Si0.78B0.13Ca0.09O0.395N0.967 glass by r2SCAN+rVV10 (remark: a learned potential made the glass) => vibrational entropy at 300 K 1.38 k_B per atom, zero-point energy 110 meV/atom
Se5 Sn3 Te3 V1 in P3m1 by PBEsol+DMFT => electronic heat capacity coefficient γ 58.58 mJ/(mol K²)
Cr2 Na3 Se6 Zr1 in C2/m by DFT-r2SCAN => energy above hull 30 meV/atom, cohesive energy 3.82 eV/atom, states at Fermi level 0.43 per eV per atom, unenhanced Sommerfeld coefficient 12.2 mJ/(mol K²), density 4.65 g/cm³
Ge4 Hf3 Ti1 Zr4 in I-42m, at the lattice parameters of Zr4TiNb3Ge4 by PBEsol+DMFT => electronic heat capacity coefficient γ 19.34 mJ/(mol K²)
Sr3MgZn8 in R3m by DFT-r2SCAN => energy above hull 91 meV/atom, cohesive energy 1.72 eV/atom, states at Fermi level 0.47 per eV per atom, unenhanced Sommerfeld coefficient 13.3 mJ/(mol K²), density 5.38 g/cm³
TiTa6Ru5 in Cmmm by DFT-r2SCAN => energy above hull 99 meV/atom, cohesive energy 7.35 eV/atom, states at Fermi level 0.66 per eV per atom, unenhanced Sommerfeld coefficient 18.6 mJ/(mol K²), density 14.38 g/cm³, formation energy with spin-orbit coupling -0.371 eV/atom
Ge2 Nb1 in I4/mmm by PBEsol+DMFT => electronic heat capacity coefficient γ 2.289 mJ/(mol K²) [measured: Ge2 Nb1 (P6222): Sommerfeld coefficient = 7.35 mJ/(mol K²) (by heat capacity, on a single crystal)]
Al1 Cd1 F7 Sr1 in Pnma by PET-MAD, harmonic, on a structure that the potential relaxed and DFT didn't => ratio of the lowest phonon gap's upper edge to its lower (1 if there is no gap) by a learned potential 1.02, zero-point energy by a learned potential 52.5 meV per atom, vibrational entropy at 298 K by a learned potential 250 J/(mol K)
MoRh in P4/mmm by PBEsol+DMFT => electronic heat capacity coefficient γ 2.780 mJ/(mol K²)
Al1 Ti1 in Cmme by PBEsol+DMFT => electronic heat capacity coefficient γ 5.362 mJ/(mol K²)
InPO4·H2O in P-1 by DFT-r2SCAN => isochoric heat capacity (50 K) 20.7 J/(mol K), isochoric heat capacity (100 K) 54.0 J/(mol K), isochoric heat capacity (200 K) 100.8 J/(mol K), isochoric heat capacity (298 K) 131.4 J/(mol K), isochoric heat capacity (600 K) 176.4 J/(mol K), isochoric heat capacity (1000 K) 197.1 J/(mol K)
Ta3Nb2 in I4/mmm by PBEsol+DMFT => electronic heat capacity coefficient γ 16.750 mJ/(mol K²)
Nb3ZnC in Cmcm by DFT-r2SCAN => energy above hull 31 meV/atom, cohesive energy 6.08 eV/atom, states at Fermi level 0.59 per eV per atom, unenhanced Sommerfeld coefficient 6.90 mJ/(mol K²), density 7.98 g/cm³
Co1 Ir2 Zn1, slab cut parallel to the (100) plane, slab thickness of about 9 Å by PBEsol+DMFT => electronic heat capacity coefficient γ 21.264 mJ/(mol K²)
Cu1 Ni7 Pt2 in P-1 by DFT-r2SCAN => energy above hull 38 meV/atom, cohesive energy 4.82 eV/atom, states at Fermi level 0.83 per eV per atom, unenhanced Sommerfeld coefficient 19.6 mJ/(mol K²), density 12.19 g/cm³, formation energy with spin-orbit coupling -0.041 eV/atom
Mg1 Rh4 Se8 in F-43m by DFT-r2SCAN => energy above hull 91 meV/atom, cohesive energy 3.93 eV/atom, states at Fermi level 1.04 per eV per atom, unenhanced Sommerfeld coefficient 32.0 mJ/(mol K²), density 6.14 g/cm³
Co86B7Zr7 glass by DFT-r2SCAN (remark: a learned potential made the glass) => vibrational entropy at 300 K 3.46 k_B per atom, zero-point energy 39.6 meV/atom
Ca3 Rh7 Zn2 in R-3m by DFT-r2SCAN => energy above hull 11 meV/atom, cohesive energy 4.39 eV/atom, states at Fermi level 0.70 per eV per atom, unenhanced Sommerfeld coefficient 19.8 mJ/(mol K²), density 7.86 g/cm³
Ir1 Pt4 in I4/m by DFT-r2SCAN => energy above hull 50 meV/atom, cohesive energy 5.92 eV/atom, states at Fermi level 1.47 per eV per atom, unenhanced Sommerfeld coefficient 17.25 mJ/(mol K²), density 21.45 g/cm³, formation energy with spin-orbit coupling 0.051 eV/atom
LaCo4Ga6 in P-6m2 by DFT-r2SCAN => energy above hull 146 meV/atom, cohesive energy 3.84 eV/atom, states at Fermi level 0.61 per eV per atom, unenhanced Sommerfeld coefficient 15.8 mJ/(mol K²), density 7.84 g/cm³
Ca7 Mn6 O22 Sr1 Ti2 in P1 by r2SCAN+U => energy above hull 82 meV/atom, states at Fermi level 0.04 per eV per atom, unenhanced Sommerfeld coefficient 3.8 mJ/(mol K²), density 4.35 g/cm³
1T''-VTe2 in C2/m by PBEsol+DMFT => electronic heat capacity coefficient γ 9.459 mJ/(mol K²)
Al3 Ir2 Mn1 in P4/mmm, (110) plane strained biaxially by -2.4% by PBEsol+DMFT => electronic heat capacity coefficient γ 33.396 mJ/(mol K²)
Hf0.78Y0.22O0.811N0.719 glass by r2SCAN+rVV10 (remark: a learned potential made the glass) => vibrational entropy at 300 K 2.56 k_B per atom, zero-point energy 65.5 meV/atom